DFT results

constrained RPA (on r2SCAN's bands without spin) predicts that CaCuF<sub>4</sub> (#140) (bands: r2scan) has a cRPA Hubbard U for the frontier d bands of 6.7 eV, a correlation strength U/W of the frontier d bands from constrained RPA of 17.52 and an energy needed to transfer an electron from one ion to another, normalized by its orbitals' broadening from hopping of 21.55.
r2SCAN predicts that Au2S (Pn-3m) has a calculated band gap of 2.44 eV.
r2SCAN+D4, averaged at 300 K predicts that ZrNbS<sub>6</sub> (#6) has a ⟨m<sub>h</sub>*⟩ of 6.89 m_0.
r2SCAN gives a sheet of Pb2Ge6S3Se5 an average electron effective mass of 0.45 m_0.
r2SCAN+rVV10 predicts that TlCu(SO4)(OH) (P21/m) has a bulk elastic modulus of 45 GPa.
r2SCAN+rVV10 predicts that La<sub>3</sub>Br<sub>2</sub> (#164) has a cell volume per atom of 35.1 Å³/atom.
PBE predicts that Be<sub>4</sub>SiB<sub>4</sub> (#9) has a total magnetic moment per atom of 0.00 μB per atom.
r2SCAN gives PbSi<sub>3</sub>O<sub>8</sub> (#71) an electron density-of-states effective mass of 0.35 m_0, a m*<sub>e</sub> along the lightest axis of 0.29 m_0, a heaviest principal electron mass of 0.49 m_0, an energy separation to the next conduction band at the CBM of 2.21 eV, a m*<sub>DOS</sub>,h of 1.60 m_0 and an effective hole mass m<sub>h</sub>* along the direction of smallest mass of 1.19 m_0.
r2SCAN+rVV10 gives RuAsP (#31) (remark: without LO-TO splitting) a highest-frequency Γ mode without LO–TO splitting of 454 1/cm.
r2SCAN+rVV10 predicts that K<sub>2</sub>CdSiTe<sub>4</sub> (#5) has a formation energy per atom of -0.70 eV/atom.
PBEsol predicts that PtCaO<sub>2</sub> (#166) has a formation energy per atom of -1.44 eV/atom.
HSE06 predicts that orthorhombic MoO<sub>3</sub> has a calculated band gap of 3.30 eV. Experimentally, it has a band gap of 3.0 eV (orthorhombic layered).
HSE06 predicts that Ti<sub>2</sub>N<sub>2</sub>S (#164) has a calculated smallest direct gap of 1.38 eV.
PBEsol gives perovskite KZnF3 (Pm-3m) (at 3 GPa) a bulk elastic modulus of 94 GPa. In the lab, KZnF3 (perovskite, Pm-3m) at ambient pressure shows a bulk modulus of 79.97 GPa (295 K, adiabatic, ultrasonic pulse).
PBE0 predicts that TlNiCl<sub>3</sub> (#221) has a max. atomic moment of 1.67 μ_B, a saturation magnetisation μ_0M_s of 0.00 T and a FM stabilisation energy against the most favourable competing order of -129 meV per magnetic atom.
PBE gives In3AlP3Sb (Amm2) a calculated band gap of 0.17 eV.
r2SCAN+rVV10 gives Na<sub>2</sub>Be<sub>3</sub>Al<sub>2</sub>F<sub>14</sub> (#4) a crystallographic density D<sub>x</sub> of 2.45 g/cm^3, a signed distance to the hull of all other phases (positive above) of 19 meV per atom and a cohesion energy of 5.19 eV/atom.
PBEsol gives In<sub>2</sub>BAs<sub>3</sub> (#119) a cell volume per atom of 22.6 Å³/atom.
r2SCAN, from the optical spectrum gives Ag<sub>3</sub>Sn<sub>2</sub>Sb (#194) a free-carrier plasma frequency ω<sub>p</sub> of 6.68 eV.
r2SCAN predicts that Ni<sub>2</sub>Ge (#62) has a crystallographic density D<sub>x</sub> of 9.10 g/cm^3, a signed distance to the hull of all other phases (positive above) of 3 meV per atom, a cohesion energy of 4.65 eV/atom and a DOS at E<sub>F</sub> of 0.51 per eV per atom.
PBE predicts that AlCu (P63/mmc) has a density of states N(E) averaged over approximately E<sub>F</sub> ± 0.2 eV of 0.257 states/eV per atom and a Fermi-surface average of v<sub>F</sub> of 7.912 10⁵ m/s.
optB86b-vdW gives Pd<sub>2</sub>TeSe<sub>3</sub> (#7) a calculated band gap of 0.00 eV.
PBE gives V<sub>4</sub>O<sub>7</sub> (#160) a crystallographic density D<sub>x</sub> of 3.79 g/cm^3, a signed distance to the hull of all other phases (positive above) of 68 meV per atom, a cohesion energy of 6.21 eV/atom and a DOS at E<sub>F</sub> of 0.22 per eV per atom. Measurements on V4O7 (triclinic, P-1) find a cohesive energy of 6.0567 eV per atom (0 K).
B3LYP gives BeZn<sub>2</sub>S<sub>3</sub> (#156) (+3% biaxial strain in the (10-10) plane) a calculated minimum direct energy gap of 4.050 eV.
PBEsol gives shandite Rh3Sn2S2 (R-3m) an e-ph resistivity at room temperature (I ∥ ab) of 180.3 μΩ·cm and a c-axis electron-phonon resistivity at room temperature of 124.1 μΩ·cm.
r2SCAN predicts that double perovskite Sr<sub>2</sub>CaUO<sub>6</sub> has a cell volume per atom of 15.2 Å³/atom.
PBE gives Hf4NiPd (P4/nbm) a calculated band gap of 0.00 eV.
PBEsol gives zincblende SiGe (-2.4% biaxial strain in the (001) plane) a calculated minimum direct energy gap of 1.756 eV.
r2SCAN predicts that CrTiO<sub>4</sub> (#65) has a crystallographic density D<sub>x</sub> of 4.54 g/cm^3, a signed distance to the hull of all other phases (positive above) of 53 meV per atom, a cohesion energy of 5.96 eV/atom and a DOS at E<sub>F</sub> of 0.13 per eV per atom.
PBEsol predicts that zinc-blende AlAs (F-43m) (-2.4% uniaxial strain along [110]) has a lowest optical phonon frequency at Γ (imaginary shown as negative) of 355.9 1/cm, a κ<sub>l</sub>,avg (300 K) of 70.57 W/(m·K) and a mean κ<sub>lat</sub> of the monoisotopic crystal at room temperature of 70.57 W/(m·K). In the lab, unstrained AlAs (F-43m) shows a thermal conductivity of 80 W/(m K) (300 K).
r2SCAN, for the best-conducting or the mean polarisation gives PtBr<sub>2</sub>F (#71) an energy of the lowest-lying plasmon mode for the most conducting or the mean polarization of 3.29 eV.
HSEsol gives KYGeS₄ (P2₁) a cell volume per atom of 24.9 Å³/atom.